Calculated properties

Experiment gives AuIn2 (Fm-3m) a volume of 22.91 Å³/atom (diffraction). We ran DFT (PBEsol) on fluorite-type AuIn2 and found that its average volume per atom is 23.2 A^3/atom.
When Mo2RhAl5 [P4/mmm, tetragonal] is calculated with optB86b-vdW, the average volume per atom is 14.9 A^3/atom.
We ran HSE06 hybrid DFT on Pb2CdO2Cl2 [C2/m] and found that its average volume per atom is 22.9 A^3/atom.
We ran r2SCAN meta-GGA on SrNiSi [P2_13, cubic] and found that its average volume per atom is 20.7 A^3/atom.
We ran r²SCAN+rVV10 on ZrTeI [R-3m] and found that its average volume per atom is 31.2 A^3/atom.
Experiment gives NiP2 (C2/c) a volume of 14.59 Å³/atom (diffraction). When nickel diphosphide [P2_1/c, monoclinic] is calculated with r2SCAN meta-GGA, the average volume per atom is 14.0 A^3/atom.
When MoOs6Si3 [P4mm, tetragonal] is calculated with r2SCAN meta-GGA, the average volume per atom is 13.3 A^3/atom.
Measurements on NaAlH4 (I41/a) find a volume of 11.92 Å³/atom (diffraction). We ran DFT (PBE) on tetragonal sodium aluminium hydride and found that its average volume per atom is 11.6 A^3/atom.
When Cu5Se2S10 [P2/m, monoclinic] is calculated with r²SCAN+rVV10, the average volume per atom is 17.3 A^3/atom.
We ran r²SCAN+U+rVV10 on Mn4F11 [P1] and found that its average volume per atom is 13.2 A^3/atom.
When Cs2AuNbSe4 [Fddd, orthorhombic] is calculated with DFT (PBE), the average volume per atom is 36.9 A^3/atom.
When Li2HgO2 [Amm2, orthorhombic] is calculated with r2SCAN meta-GGA, the average volume per atom is 12.4 A^3/atom.